Simulation summary

GaBAs$_2$ in R3m
functional: PBEsol
volume per atom: 18.0 Å³ per atom

defect chalcopyrite CdAl2S4 in I-4
functional: HSE06+D3
volume per atom: 21.8 Å³ per atom
observed: volume 22.82 Å³/atom (diffraction)

Hf$_2$Ni$_2$Bi$_5$ in R3m
functional: r²SCAN
volume per atom: 27.1 Å³ per atom

InMo$_4$S$_8$ in F$\bar{4}$3m
functional: r²SCAN
volume per atom: 18.9 Å³ per atom

Lu2Ir2Al in Immm
functional: r2SCAN+rVV10
volume per atom: 18.9 Å³ per atom

Tl$_2$TeI$_6$ in P4/mnc
functional: r2SCAN+rVV10
volume per atom: 40.0 Å³ per atom
observed: Tl2TeI6 (P21/c): volume 40.12 Å³/atom (diffraction)

Li$_{15}$Cu$_8$Al$_6$ in R$\bar{3}$m
functional: r²SCAN
volume per atom: 13.6 Å³ per atom

GdRh$_5$Tl$_4$ in P4/m
functional: r²SCAN
volume per atom: 18.0 Å³ per atom

rosiaite-type CaSb$_2$O$_6$
functional: PBEsol
volume per atom: 13.4 Å³ per atom
observed: volume 13.27 Å³/atom (294 K, diffraction)

Li$_2$GaBO$_4$ in I$\bar{4}$
functional: HSE06
volume per atom: 8.9 Å³ per atom

Li$_5$Sr in P6/mmm
functional: r²SCAN
volume per atom: 27.5 Å³ per atom

Ti$_2$Ga in P6$_3$/mmc
functional: r²SCAN
volume per atom: 16.0 Å³ per atom
observed: volume 16.15 Å³/atom (diffraction)